First-principles data

## Cu2 Fe2 O5 S2 Sr3 (space group I4/mmm, no. 139)
DFT (r2SCAN) results
enthalpy of formation: -1.96 eV per atom

## Pb2 S1 Se1 (space group P4̄m2, no. 115)
WC results
enthalpy of formation: -0.27 eV per atom

## Se1 Te1 Ti1 (space group P3m1, no. 156)
r2SCAN+D4 results
enthalpy of formation: -1.08 eV per atom

## Ni1 Sb5 V3 (space group Cmc2₁, no. 36)
r2SCAN+rVV10 results
enthalpy of formation: -0.18 eV per atom

## HfRu2RhIn2 (space group P4/mmm)
DFT (r2SCAN) results
enthalpy of formation: -0.52 eV per atom

## FeₓCd₁₋ₓPt (x = 0.75) (space group P4/mmm, no. 123), disordered solid solution
DFT (r2SCAN) results
enthalpy of formation: -0.30 eV per atom

## At2 Cs2 K2 O1 (space group I4/mmm, no. 139)
DFT (LDA) results
enthalpy of formation: -1.46 eV per atom

## Mg4ZnSeTe4 (space group Cm)
DFT (PBEsol) results
enthalpy of formation: -0.80 eV per atom

## clathrate-I Ba₄Au₃Ge₂₀
DFT (r2SCAN) results
enthalpy of formation: -0.37 eV per atom

## Au1 Ga1 Y1 (space group C2/m, no. 12)
AM05 results
remark: doubtful: it includes the strain energy of another functional's geometry
enthalpy of formation: -0.84 eV per atom

## Ba3Zn2Al4 (space group P-6m2)
DFT (r2SCAN) results
enthalpy of formation: -0.23 eV per atom

## PtPdSi (space group F-43m)
DFT (PBEsol) results
enthalpy of formation: -0.72 eV per atom

## Nb1 Ni1 (space group P4/nmm, no. 129)
r2SCAN+rVV10 results
enthalpy of formation: -0.13 eV per atom
experiment: Nb1 Ni1 (phase not stated): formation enthalpy = -45.2 kJ/mol

## Pd7 Zr1 (space group I4/mmm, no. 139)
DFT (r2SCAN) results
enthalpy of formation: -0.47 eV per atom

## Au7 Ga1 Zn3 (space group C2/m, no. 12)
DFT (r2SCAN) results
enthalpy of formation: -0.10 eV per atom

## In4 Mg1 (space group P3̄m1, no. 164)
r2SCAN+rVV10 results
enthalpy of formation: -0.03 eV per atom

## C1 O5 Pu1 Tl1 (space group P6₃/mmc, no. 194)
DFT (r2SCAN) results
enthalpy of formation: -2.17 eV per atom

## Fe1 Mg14 O16 Sr1 (space group Pmmm, no. 47)
r2SCAN+U results
enthalpy of formation: -2.85 eV per atom

## InGa3As4 (space group P-43m)
DFT (r2SCAN) results
enthalpy of formation: -0.42 eV per atom

## C3 Fe7 (space group Pnma, no. 62)
vdW-DF-cx results
enthalpy of formation: -0.04 eV per atom

## O24 P6 Ta3 Te1 (space group R3, no. 146)
DFT (r2SCAN) results
enthalpy of formation: -2.46 eV per atom

## VRhAl2 (space group P4/mmm)
DFT (r2SCAN) results
enthalpy of formation: -0.69 eV per atom

## Ge1 O4 Ti1 (space group Cc, no. 9)
hybrid DFT (HSE06) results
remark: doubtful: it includes the strain energy of another functional's geometry
enthalpy of formation: -2.42 eV per atom

## pseudobrookite magnesium dititanate
optB88-vdW results
enthalpy of formation: -3.28 eV per atom
experiment: formation enthalpy = -2509 kJ/mol (298 K, NIST-JANAF thermochemical tables)